DFT results

crystal; space group; case; experiment; method; result
SnSrN; P4/nmm, #129; -; -; PET-OMAD-S (machine-learned potential); min. optical phonon freq. at Γ (imag. as negative) 78.06 cm⁻¹
Pb2SeTe; P4/nmm, #129; +2.4% biaxial strain in the (001) plane; -; HISS; min. optical phonon freq. at Γ (imag. as negative) -64.48 cm⁻¹
Hg3MgO4; P-43m, #215; -; -; PBEsol; min. optical phonon freq. at Γ (imag. as negative) 27.22 cm⁻¹
PdCo4Fe; P3m1, #156; -; -; PBEsol; min. optical phonon freq. at Γ (imag. as negative) -44.97 cm⁻¹
Ga3AlSb2As2; Fmm2; -; -; HSE06; min. optical phonon freq. at Γ (imag. as negative) 71.33 cm⁻¹
BiMgRb; P4/nmm, #129; -; -; HSE06; min. optical phonon freq. at Γ (imag. as negative) 51.93 cm⁻¹
Al4Ga3InSr2Ba2; I4mm, #107; -; -; r²SCAN; min. optical phonon freq. at Γ (imag. as negative) 66.10 cm⁻¹
LaScCu2O2Te2; P4mm; -; -; HSE06; min. optical phonon freq. at Γ (imag. as negative) 36.93 cm⁻¹
ZnMgS2; Pmc21, #26; -; -; PBEsol; "min. optical phonon freq. at Γ (imag. as negative) 63.40 cm⁻¹; direction-averaged optical dielectric constant 5.004; orientationally averaged refractive index in the long-wavelength limit 2.237"
VCu2TeS3; Cm, #8; -; -; rVV10; min. optical phonon freq. at Γ (imag. as negative) 72.14 cm⁻¹
IrMoTaTi; F-43m, #216; -; -; PET-OMat-S (machine-learned potential); min. optical phonon freq. at Γ (imag. as negative) 153.6 cm⁻¹
wolframite-type WMgO4; -; +3.38% shear strain between [100] and [010]; unstrained WMgO4 (P2/c): refractive index 2.167 (at 1064 nm, greatest principal value, prisms); r²SCAN; "min. optical phonon freq. at Γ (imag. as negative) 99.15 cm⁻¹; direction-averaged optical dielectric constant 4.092; orientationally averaged refractive index in the long-wavelength limit 2.023"